Calculated properties

Crystal & Symmetry & Method & Remark & Result & lab value \\
\hline
SrCa2Te3 & P-3m1 & DFT-PBEsol & - & constant-pressure heat capacity (Cp) at room temperature 148.32 J/(mol K); S at 298.15 K 254.40 J/(mol K); long-wavelength index of refraction (isotropic average) 2.583; birefringence n_∥ − n_⊥ relative to the optic axis 0.004 & - \\
AuGaSe2 & P42/m & DFT-PBEsol & - & constant-pressure heat capacity (Cp) at room temperature 95.12 J/(mol K); S at 298.15 K 172.60 J/(mol K); long-wavelength index of refraction (isotropic average) 2.420; birefringence n_∥ − n_⊥ relative to the optic axis 0.197 & - \\
SnPb & P4/mmm & DFT-PBEsol & - & constant-pressure heat capacity (Cp) at room temperature 53.08 J/(mol K); S at 298.15 K 120.40 J/(mol K) & - \\
PdSe2 & Pa-3 & DFT-PBEsol & doubtful: the result may have an error that comes from the set-up or the analysis & constant-pressure heat capacity (Cp) at room temperature 72.45 J/(mol K); S at 298.15 K 114.18 J/(mol K) & - \\
AlNbO4 & I41md & DFT-PBEsol & - & constant-pressure heat capacity (Cp) at room temperature 108.60 J/(mol K); S at 298.15 K 94.26 J/(mol K); long-wavelength index of refraction (isotropic average) 2.293; birefringence n_∥ − n_⊥ relative to the optic axis -0.002 & AlNbO4 (C2/m): heat capacity 98.88 J/(mol K) (polycrystal, 273 K, DSC) \\